Simulation summary

Experimentally, GaP (zincblende, F-43m) at ambient pressure has an electron mass of 0.35 m_e. GLLB-SC gives zinc-blende GaP (F$\bar{4}$3m) (under an applied pressure of 1 GPa) an electron effective mass of 0.32 electron masses.
LDA predicts that CaAlSiH (P3m1) (using the SrAlSiH cell parameters) (remark: doubtful: the gap is so narrow that the bands may be inverted) has an electron effective mass of 0.24 electron masses.
r²SCAN+rVV10 predicts that Ba$_3$Mn$_2$Cd$_4$Sb$_6$ (C2/m) has an electron effective mass of 0.44 electron masses.
PBE+D3 gives AgZn$_2$GaO$_4$ (P2/m) (under an applied pressure of 2 GPa) an electron effective mass of 0.35 electron masses.
In experiments on CdS (P63mc) at ambient pressure, the electron mass is 0.2 m_e (0 K). PBE gives wurtzite CdS (P6$_3$mc) (under an applied pressure of 4 GPa) an electron effective mass of 0.14 electron masses.
In experiments on SiC (phase not stated), the electron mass is 0.6 m_e. PBEsol gives SiC (P-6m2) an electron effective mass of 0.38 electron masses.
r²SCAN gives rock-salt BaS (+1.5% biaxial (111) strain at constant perpendicular cell length) an electron effective mass of 0.45 electron masses.
r²SCAN gives Sc$_2$TeO$_6$ (P$\bar{3}$1m) an electron effective mass of 1.02 electron masses.
LDA (VWN) predicts that antifluorite Li2Te (Fm-3m) (+2.4% uniaxial strain along [111], other dimensions held) has an electron effective mass of 0.36 electron masses.
PBEsol predicts that B1 LiCl has an electron effective mass of 0.46 electron masses.
PBEsol predicts that GaAlN$_2$ (Pmc2$_1$) has an electron effective mass of 0.25 electron masses.
r²SCAN+D3(BJ) gives CdCl2-type CdBr$_2$ (R$\bar{3}$m) (+3% [11$\bar{2}$0] uniaxial strain) an electron effective mass of 0.29 electron masses.
When unstrained AlSb (zincblende, F-43m) is measured, the electron mass is 0.4 m_e. mBJ gives AlSb (F-43m) (+5.4% shear strain between [001] and [110]) an electron effective mass of 0.20 electron masses.
PBEsol predicts that Ba$_3$HfZr$_2$O$_9$ (Amm2) (using the Ba$_3$HfTi$_2$O$_9$ cell parameters) has an electron effective mass of 0.46 electron masses.
LDA+U predicts that Pb$_2$HfTiO$_6$ (Imm2) has an electron effective mass of 0.28 electron masses.
r²SCAN+D4 gives Cu$_4$SI$_2$ (C2) an electron effective mass of 0.33 electron masses.
PBEsol predicts that La$_4$O$_4$SeS (C2/m) has an electron effective mass of 0.87 electron masses.
PBEsol gives Sc$_3$InN$_4$ (C2/m) ((001) in-plane biaxial strain of -1.5%) an electron effective mass of 0.33 electron masses.
r²SCAN predicts that hexagonal La$_2$O$_2$S (P$\bar{3}$m1) ((0001) in-plane biaxial strain of +1.6%) has an electron effective mass of 0.98 electron masses.
PBE gives B3N2P (I-4m2) an electron effective mass of 0.43 electron masses.
PBEsol predicts that Li$_2$CuSb (F$\bar{4}$3m) (+2% [111] uniaxial strain) has an electron effective mass of 0.47 electron masses.
PBE predicts that LaYO$_3$ (P3m1) (under an applied pressure of 10 GPa) has an electron effective mass of 1.02 electron masses.
PBEsol+D3(BJ) predicts that ZnSiN$_2$ (R3m) ((0001) in-plane biaxial strain of +0.75%) has an electron effective mass of 0.21 electron masses.
PBEsol gives Y$_3$AlN$_4$ (P3m1) an electron effective mass of 0.32 electron masses.
GLLB-SC predicts that CdPbS$_2$ (P$\bar{4}$m2) (using the CdHgS$_2$ cell parameters) has an electron effective mass of 0.48 electron masses.
r²SCAN gives Na$_2$SnTeO$_6$ (R$\bar{3}$) an electron effective mass of 0.47 electron masses.
LDA predicts that a two-dimensional structure of 3R-GaSe (1-layer-thick film) has an electron effective mass of 0.14 electron masses.
r²SCAN gives SiGe (R$\bar{3}$m) (+1% [0001] uniaxial strain) an electron effective mass of 0.22 electron masses.
r²SCAN+D4 gives B$_2$PSb (R3m) (-1.5% [0001] uniaxial strain) an electron effective mass of 0.31 electron masses.
PBE gives LiI (Fm$\bar{3}$m) ((001) in-plane biaxial strain of -1.5%) (remark: doubtful: the result may owe much to the strain of another method's geometry) an electron effective mass of 0.56 electron masses.
PBEsol gives PtAs2 (C2/c) (remark: doubtful: the k-points may have missed a band edge, or a crossing of bands) an electron effective mass of 0.29 electron masses.
Experimentally, ZnO (P63mc) has an electron mass of 0.24 mₑ. r²SCAN predicts that rock-salt ZnO (Fm-3m) has an electron effective mass of 0.21 electron masses.